Calculated properties

1. orthorhombic MoNAs (Cmc2$_1$, orthorhombic): PET-MAD-S 1.6 (machine-learned potential) volume per atom 12.4 Å³/atom
2. orthorhombic Pd$_3$Se (Cmcm, orthorhombic): PBEsol+DMFT max. long-lived d moment (PM state) 0.025 μB, largest unscreened (instantaneous) d-shell local moment 0.711 μB, mass enhancement m*/m 1.079
3. Cu$_2$ZnGe$_{0.75}$Sn$_{0.25}$S$_4$ (I$\bar{4}$2m, tetragonal), random alloy: hybrid DFT (HSE06) E$_c$(k) − E$_{VBM}$ at zone-boundary k = (0.5, 0.5, 0) 1.77 eV
4. tetragonal La$_2$MgNi$_4$As$_3$ (P$\bar{4}$m2, tetragonal): DFT (r2SCAN) imaginary dielectric function ε$_2$ (interband only) at 0.5 eV 59, imaginary dielectric function ε$_2$ (interband only) at 0.75 eV 27, imaginary dielectric function ε$_2$ (interband only) at 1 eV 20, imaginary dielectric function ε$_2$ (interband only) at 1.25 eV 18, imaginary dielectric function ε$_2$ (interband only) at 1.5 eV 13, imaginary dielectric function ε$_2$ (interband only) at 2 eV 15
5. orthorhombic Zn$_2$NI (Pbca, orthorhombic), temperature: 300: r2SCAN+rVV10 four-phonon contribution to the total scattering rate of heat-carrying phonons at room temperature (BTE, r2SCAN) 24.5 %, thermal-conductivity-weighted median phonon mean free path at room temperature from r2SCAN BTE calculations 6.8 nm
6. LaRh2As (Cmcm): DFT (r2SCAN) (remark: metallic, and in good metals electrons carry most of the heat) ratio of bulk modulus to shear modulus 2.68, compressional wave velocity 4.78 km/s, speed of sound (transverse waves) 2.39 km/s, mean sound speed 2.68 km/s, Debye temperature 297 K, minimum lattice contribution to the thermal conductivity 0.74 W m-1 K-1
7. monoclinic Hf$_2$TiNbC$_4$ (P2/m, monoclinic): DFT (r2SCAN) volume per atom 11.6 Å³/atom
8. monoclinic CsAsO$_3$ (P2$_1$/c, monoclinic): r2SCAN+SOC magnitude of the valence-band spin splitting 0.00 meV, linear spin-splitting coefficient for holes 0.00 eV Å, conduction-electron spin splitting 0.00 meV, conduction band spin splitting parameter α$_c$ 0.00 eV Å
9. triclinic Ca$_3$Fe$_7$Si$_6$O$_{24}$ (P1, triclinic): r2SCAN+U electron effective mass m* 21.00 m_0
10. monoclinic MnCO3 (P2/c): r2SCAN+U shifted to the HSE06 gap absorption threshold for vertical transitions at α = 1 μm⁻¹ 5.39 eV, calculated E$_{onset}$ − E$_g$ 0.12 eV, absorption threshold for vertical transitions at α = 10 μm⁻¹ 5.69 eV, α$_{direct}$ at λ = 589 nm 0.00 per μm, ideal solar cell efficiency for a 0.5 μm thick absorber with direct absorption only 0.0 %
11. (001) β-PdBi$_2$ surface: DFT (r2SCAN) work function φ 3.76 eV
12. monoclinic La$_3$Pd$_8$Ga$_3$ (C2/m, monoclinic): DFT (r2SCAN) volume per atom 19.2 Å³/atom
13. PdGaO2 (R-3m): phonons alone in r2SCAN, at 300 K r2SCAN electron mean free path at room temperature 42.9 nm
14. tetragonal Ba$_2$AuIn$_3$Ga$_4$ (P$\bar{4}$m2, tetragonal): DFT (r2SCAN) density 7.18 g/cm^3
15. orthorhombic RuCu$_4$Zn$_5$ (Pmmm, orthorhombic): DFT (r2SCAN) C$_{44}$ 107 GPa, C$_{55}$ 82.3 GPa, C$_{66}$ 106 GPa
16. orthorhombic LaPd$_2$Sn$_3$ (Pbcm, orthorhombic): DFT (r2SCAN) lanthanum 5d density of states at the Fermi energy per eV per lanthanum atom 0.52, lanthanum 4f density of states at the Fermi energy per eV per lanthanum atom 0.089, palladium 4d density of states at the Fermi energy per eV per palladium atom 0.18, tin 5s density of states at the Fermi energy per eV per tin atom 0.051, tin 5p density of states at the Fermi energy per eV per tin atom 0.33
17. FeNiSb6 (Pn-3): DFT (r2SCAN) calculated energy gap 0.00 eV; vs measured: FeNiSb6 (alloy, Im-3): band gap = 0.16 eV (approximate)
18. tetragonal BeHfTe (P4/nmm, tetragonal): DFT (r2SCAN) density 7.77 g/cm^3, formation energy ΔE$_{cp}$ relative to the most competing phases 598 meV atom⁻¹, cohesive energy 4.23 eV/atom, density of states at the Fermi level 0.14 per eV per atom
19. (221) pyrite-type SnO$_2$ surface: r2SCAN+rVV10 specific surface energy 1.81 J/m2
20. Ga4Al3As7 (R3m): DFT (PBEsol) hole conductivity effective mass (directional harmonic mean) 0.141 m_0, Voigt–Reuss–Hill shear modulus 41.61 GPa, Hill-averaged Young's modulus 104.3 GPa, VRH Poisson's ratio 0.254, empirical-model Hv 6.283 GPa
21. monoclinic Mg$_4$MnS$_5$ (C2/m, monoclinic): DFT (r2SCAN) θ$_{CW}$ -48 K
22. tetragonal Zn$_2$GeS$_4$ (I$\bar{4}$2m, tetragonal): r2SCAN, static, by perturbation theory d$_{powder}$(ω = 0) 15.13 pm/V, max. static d$_{eff}$ (all polarizations parallel) 20.67 pm/V
23. silver(001) bonded to Sr-terminated strontium stannate (010): r2SCAN+rVV10 with HSE06 band edges Schottky barrier height for electrons 0.805 eV
24. rhombohedral LiCa$_3$RuO$_6$ (R$\bar{3}$c, rhombohedral), 300 K: DFT (r2SCAN) lattice thermal conductivity along the a axis within a single 100 nm grain 2.5 W m-1 K-1, grain-interior phonon thermal conductivity parallel to b at 100 nm grain size 2.5 W m-1 K-1, lattice thermal conductivity κ$_L$ of an individual 100 nm crystallite along the c axis 3.2 W m-1 K-1
25. (010) C49 HfSi$_2$ surface (Cmcm, orthorhombic): DFT (PBEsol) specific surface energy 1.90 J/m2
26. Nb2BN (Cmcm): DFT (r2SCAN) (remark: without LO-TO splitting) highest-frequency Γ mode without LO–TO splitting 710 cm^-1
27. half-Heusler TaCoSn: DFT (r2SCAN) modulus of rigidity 96 GPa, elastic modulus (E) 243 GPa
28. monoclinic TiZn$_{13}$ (C2/m, monoclinic): DFT (r2SCAN) titanium 3d density of states at the Fermi energy per eV per titanium atom 1.49, zinc 3d density of states at the Fermi energy per eV per zinc atom 0.009
29. triclinic Fe$_3$Ga$_2$Si$_3$ (P$\bar{1}$, triclinic): DFT (r2SCAN) calculated hydrostatic deformation potential of the lowest direct gap (dE/d ln V) -0.89 eV, bulk modulus of elasticity 154 GPa
30. orthorhombic LaNbPt$_2$Sn$_2$ (Pmn2$_1$, orthorhombic): DFT (r2SCAN) ΔE$_{hull}$ 19 meV atom⁻¹, cohesive energy 5.57 eV/atom, density 10.14 g/cm^3, formation energy E$_f$ calculated with spin–orbit coupling (SOC) -0.859 eV/atom
31. Fm$\bar{3}$m rubidium bromide (100) covered by Fm$\bar{3}$m cesium tellurium chloride (100): r2SCAN+rVV10 with HSE06 band edges VBO (Cs$_2$TeCl$_6$ − RbBr) 0.32 eV, CBO (Cs$_2$TeCl$_6$ − RbBr) -1.85 eV
32. rhombohedral As$_4$S$_3$ (R$\bar{3}$m, rhombohedral): HSE06+D3(BJ) calculated energy gap 0.30 eV